Simulation summary

Within HSE06 hybrid DFT, K6Co2O5 (P4_2/mnm) is found to have a calculated band gap of 2.91 eV. Si4Ge3C (P-43m) was studied in HSE12s (remark: doubtful), where its calculated band gap equals 0.21 eV. LuOBr (P4/nmm) was studied in HSE06 hybrid DFT, where its calculated band gap equals 5.50 eV. Within r²SCAN0+SOC, ordered Ga0.375Al0.625P (R3m) is found to have a calculated band gap of 3.04 eV. BaSn3O4 (P-62c) was studied in HSE06 hybrid DFT, where its calculated band gap equals 2.52 eV. N (Immm) (at 4.5 GPa) was studied in vdW-DF3-opt1, where its calculated band gap equals 5.94 eV. Experiment gives N2 (Pa-3) an optical gap of 8.5 eV (film, 6 K, VUV absorption). Within TASK, MgThO3 (Pnma) is found to have a calculated band gap of 5.94 eV. Within HSE06 hybrid DFT, Fr2AsOCl4F (I4mm) (uniaxially strained by -2.4% along [001]) is found to have a calculated band gap of 3.57 eV. Within HSE06 hybrid DFT, ZnSe (I-43m) is found to have a calculated band gap of 2.74 eV. Experimentally, ZnSe (sphalerite, F-43m) has a band gap of 2.58 eV (at Γ). InAl2GaAs2Sb2 (Pm) (-1.5% (010) biaxial strain) was studied in GW (G0W0@r²SCAN), where its calculated band gap equals 0.84 eV. FeNi6Zn (P4/mmm) was studied in HSE06 hybrid DFT, where its calculated band gap equals 0.00 eV. Within HSE06+D3(BJ), TiCl3 (R-3) (3 GPa) (remark: doubtful) is found to have a calculated band gap of 2.22 eV. Cd2Zn2Se3Te (C2) (-1% (001) biaxial strain) was studied in r2SCAN meta-GGA, where its calculated band gap equals 1.30 eV. Within DD-r²SCANH with spin-orbit coupling, InAlTe3 (Cc) is found to have a calculated band gap of 1.64 eV. CoMn5O12 (C2/m) was studied in HSE06 hybrid DFT, where its calculated band gap equals 2.72 eV. Within B3PW91, SnBi4S7 (Cm) (-3% uniaxial strain along [100]) is found to have a calculated band gap of 1.24 eV.